With r²SCAN, we obtain for Pt₃Cu₄Au₂ (space group #12) an absorption cross section per unit volume of a small sphere in water from 400 to 700 nm of 19 μm²/μm³ and an absorption cross section per unit volume of a small sphere in water from 700 to 1350 nm of 4.0 μm²/μm³.
With r²SCAN, we obtain for CaY₃Pt₄ (space group #6) a ΔEf of -1.26 eV per atom.
With vdW-DF2, we obtain for half-Heusler GdPdBi an a of 6.998 Å. As measured, it has a = 6.691 Å (300 K, powder X-ray diffraction).
Calculations on Ag2Mn2AlS6 (space group C2/m) (at 300 K) with r²SCAN yield an upper cut-off frequency enclosing 50% of the integrated spectral thermal conductivity κ(ω) of 126 cm^-1 and an upper cut-off frequency enclosing 90% of the integrated spectral thermal conductivity κ(ω) of 251 cm^-1.
With r²SCAN, we obtain for WPdPt₆ (space group #123) a density of electronic states at εF of 0.75 per eV per atom.
Calculations on rhombohedral MoB₂(101̄1) on top of cubic GaSb(110) with r2SCAN+rVV10 yield a minimum atom–atom distance between film and substrate of 2.13 Å and a potential step due to the interface dipole of 0.208 eV.
With r2SCAN with HSE06 band edges, we obtain for Mn on Hf's site in Hf2N2S (space group Immm) (in the growth that favours it most) (remark: further charges may be stable) a defect formation energy ΔHD,q (q = 0, EF = EV) of 2.47 eV, a defect formation energy ΔHD,q (q = -1, EF = EV) of 3.08 eV, a defect formation energy ΔHD,q (q = -2, EF = EV) of 5.06 eV and a defect formation energy ΔHD,q (q = -3, EF = EV) of 9.09 eV.
With GGA-PBEsol, we obtain for SmAs₂O₄Br (space group #123) a net magnetic moment μ of 0.62 μ_B/atom.
Calculations on Y₂MgRh₄Ga₃ (space group #115) with r²SCAN yield a B0 of 123 GPa.
Calculations on Mg₂PaNpO₈ (space group #65) with r2SCAN shifted to the HSE06 gap yield a calculated absorption threshold measured from the band-gap energy of 0.15 eV, an energy at which direct absorption first reaches 10 per micrometre of 3.81 eV, a direct-transition absorption coefficient α(589 nm) of 0.00 per μm and a limiting efficiency of a 0.5-micrometre-thick solar cell based on the direct absorption spectrum of 8.0 %.
With DFT-LDA, we obtain for PdNi₅ (space group #189) (on the lattice of MnNi5) a calculated energy band gap of 0.00 eV.
With r2SCAN with spin–orbit coupling, we obtain for hole carriers in rock-salt SrS a (S²σ/τ)_max at T = 300 K subject to abs(S) ≥ 100 μV/K of 11 ×10¹⁰ W/(m K² s).
With r²SCAN, we obtain for GaP3O9 (space group P21/c) (at 600 K) an upper cut-off frequency enclosing 50% of the integrated spectral thermal conductivity κ(ω) of 69 cm^-1.
Calculations on Rh₂CuB (space group #63) with r²SCAN yield a plasma frequency ωp of 4.6 eV, a Fermi velocity vF (rms) of 0.38 ×10⁶ m/s, an electron–phonon coupling-weighted log-average phonon energy ħω_log of 19 meV, a root-mean-square phonon energy ħω_2 weighted by electron–phonon coupling of 28 meV, an EPC constant λ × second moment of the phonon energy ⟨ω²⟩ of 190 meV² and an energy below which phonons contribute 50% of the EPC constant λ of 19 meV.
With GGA-PBEsol, we obtain for GaAl₃P₃Sb (space group #8) (-2% uniaxial strain along [010]) an E_strain of 3.202 meV atom⁻¹ and an applied uniaxial stress (σ > 0 for tension) of -2.320 GPa.
Calculations on Li₂BaZrF₈ (space group #82) with r²SCAN yield a density of states effective mass for electrons of 23 m_e, a conduction band effective density of states Nc at 300 K of 2.8e+21 cm^-3, a gap to the next-higher conduction band of 1.05 eV, a hole effective mass mh* of 8.0 m_e, a hole DOS effective mass of 11 m_e and a VB effective density of states at 300 K of 9.2e+20 cm^-3.
With r²SCAN, we obtain for CoNi₅Si₂ (space group #123) a ρ of 8.14 g cm⁻³, a decomposition energy ΔEd (compound minus competing phases) of 26 meV atom⁻¹, a cohesive energy of 5.06 eV per atom and a density of states at the Fermi energy of 0.29 per eV per atom.
With r²SCAN, we obtain for Mg2Pt4Cu2B (space group I4/mmm) an average QTAIM atomic volume of Mg of 5.3 Å3, an average QTAIM atomic volume of Pt of 21.1 Å3, an average QTAIM atomic volume of Cu of 12.3 Å3 and an average QTAIM atomic volume of B of 5.7 Å3.
With r²SCAN, we obtain for Gd₅As₂O₁₀Br (space group #12) a calculated energy band gap of 3.48 eV.
With r²SCAN, we obtain for Sc2MgAl (space group P4/mmm) a Sc 3d PDOS per atom integrated over occupied states of 2.0, a mean energy of the filled scandium 3d states measured from the Fermi level of -1.25 eV, an Al 3p PDOS per atom integrated over occupied states of 2.8 and a mean energy of the filled aluminum 3p states measured from the Fermi level of -2.09 eV.
With PBEsol+U, we obtain for Ag₃NiF₇ (space group #12) (remark: has imaginary modes; without LO-TO splitting) a top zone-centre optical mode of 479 cm^-1.
With r2SCAN+rVV10, we obtain for C₄H₈N₄ (space group #14) an effective hole mass mh along the reciprocal axis a* of 3.6 m_e, a hole effective mass along b of 6.5 m_e and a mh* along c of 15 m_e.
Calculations on Ag substituting for Zn in Y2CuZnAs2O2 (space group P-4m2) (1 in 4) with vdW-DF2 (remark: doubtful: it includes the strain energy of another functional's geometry) yield a ΔE_sub of 0.93 eV.
With r²SCAN, we obtain for the 193Ir Mössbauer parameters of V₃IrPt₂ (space group #123) an isomer shift (IS) at the Ir site relative to Ir metal of 1.40 mm/s.